Simulation summary

K2MnBr5 (I4mm) by hybrid DFT (HSE06) → theoretical lowest direct bandgap 1.20 eV
KNaAl2Br8 (R-3) by hybrid DFT (HSE06) → theoretical lowest direct bandgap 5.54 eV, theoretical band gap with SOC 5.39 eV, theoretical minimum direct band gap with spin-orbit coupling 5.39 eV
As2Se2S (C2/m) by HSE06+D3 → theoretical lowest direct bandgap 1.18 eV, theoretical band gap with SOC 1.09 eV, volumetric mass density 5.18 g/cm3, signed distance to the hull of all other phases (positive above) 28 meV/atom; vs experimental value: As2Se2S (amorphous): optical gap = 1.62 eV (298 K, photon energy where absorption coefficient is about 8 cm-1, optical transmission)
FeTaNbO6 (P42nm) by r²SCAN+U → theoretical lowest direct bandgap 1.71 eV, theoretical band gap with SOC 1.65 eV
BiV3O9 (C2221) by DFT (r2SCAN) → theoretical lowest direct bandgap 2.95 eV, theoretical band gap with SOC 2.74 eV
Na2PbNpCl8 (P2/m) by hybrid DFT (HSE06) → theoretical lowest direct bandgap 2.14 eV
Au7P10I (P-31m) by hybrid DFT (HSE06) → theoretical lowest direct bandgap 1.11 eV, theoretical band gap with SOC 0.82 eV, theoretical minimum direct band gap with spin-orbit coupling 0.95 eV
ilmenite nickel titanate, using the r2SCAN+U-optimized structure by r²SCANh → theoretical lowest direct bandgap 3.80 eV
K2BeSe2 (Ibam) by hybrid DFT (HSE06) → theoretical lowest direct bandgap 3.88 eV, theoretical band gap with SOC 3.66 eV
CaC2-type barium peroxide by r²SCANh → theoretical lowest direct bandgap 3.50 eV
Cs2RbScBi2 (Ibam) by hybrid DFT (HSE06) → theoretical lowest direct bandgap 1.07 eV, theoretical band gap with SOC 0.88 eV, theoretical minimum direct band gap with spin-orbit coupling 0.88 eV
Na3Fe2PdO6 (C2/m) by hybrid DFT (HSE06) → theoretical lowest direct bandgap 2.71 eV
Sr2LaNbO6 (P21/c) by hybrid DFT (HSE06) → theoretical lowest direct bandgap 4.93 eV, theoretical band gap with SOC 4.74 eV
C6H14ClNO3Zn (P-1) by hybrid DFT (HSE06) → theoretical lowest direct bandgap 6.55 eV, theoretical band gap with SOC 6.54 eV
BeInPO4 (Pna21) by hybrid DFT (HSE06) → theoretical lowest direct bandgap 3.60 eV, theoretical band gap with SOC 3.18 eV
Nd2HgO4 (C2/m) by hybrid DFT (HSE06) (remark: 4f levels left out) → theoretical lowest direct bandgap 3.85 eV, theoretical band gap with SOC 3.76 eV, theoretical minimum direct band gap with spin-orbit coupling 3.85 eV
BOF (Pbca) by hybrid DFT (HSE06) → theoretical lowest direct bandgap 11.20 eV
RbLuCuS3 (Cmcm) by hybrid DFT (HSE06) → theoretical lowest direct bandgap 0.84 eV
PuVCl5 (P21/m) by hybrid DFT (HSE06) → theoretical lowest direct bandgap 2.27 eV
C12H14N2 (P21) by hybrid DFT (HSE06) → theoretical lowest direct bandgap 4.94 eV, theoretical band gap with SOC 4.66 eV
CsBe4(BO3)3 (Pnma) by hybrid DFT (HSE06) → theoretical lowest direct bandgap 7.25 eV, theoretical band gap with SOC 7.23 eV
RaPdF4 (Cmc21) by hybrid DFT (HSE06) → theoretical lowest direct bandgap 3.73 eV
beta-uranium trioxide by optB86b-vdW → theoretical lowest direct bandgap 1.42 eV; vs experimental value: band gap = 2.17 eV (experimental value quoted from Idriss)
La12BiNb3O28 (P1) by hybrid DFT (HSE06) → theoretical lowest direct bandgap 3.25 eV, theoretical band gap with SOC 3.24 eV, volumetric mass density 6.33 g/cm3, signed distance to the hull of all other phases (positive above) 37 meV/atom
BaCuCl3 (P21/c) by hybrid DFT (HSE06) → theoretical lowest direct bandgap 4.48 eV, theoretical band gap with SOC 4.46 eV
kesterite CZTS by hybrid DFT (HSE06) → theoretical lowest direct bandgap 1.31 eV, theoretical band gap with SOC 1.31 eV, theoretical minimum direct band gap with spin-orbit coupling 1.31 eV
BaNdFe2O5 (Pmma) by r²SCAN+U (remark: 4f levels left out) → theoretical lowest direct bandgap 1.29 eV
C11H10N2O2S2 (P-1) by hybrid DFT (HSE06) → theoretical lowest direct bandgap 3.37 eV, theoretical band gap with SOC 3.26 eV
RbNaZn2P2 (P-3m1) by hybrid DFT (HSE06) → theoretical lowest direct bandgap 1.62 eV, theoretical band gap with SOC 1.60 eV
NaAgPuBr6 (P-31c) by hybrid DFT (HSE06) → theoretical lowest direct bandgap 1.61 eV
Sr4Nb2O9 (P1) by hybrid DFT (HSE06) → theoretical lowest direct bandgap 3.44 eV, theoretical band gap with SOC 3.31 eV
potassium hexafluorovanadate(V) (R-3) by hybrid DFT (HSE06) → theoretical lowest direct bandgap 5.07 eV, theoretical band gap with SOC 5.00 eV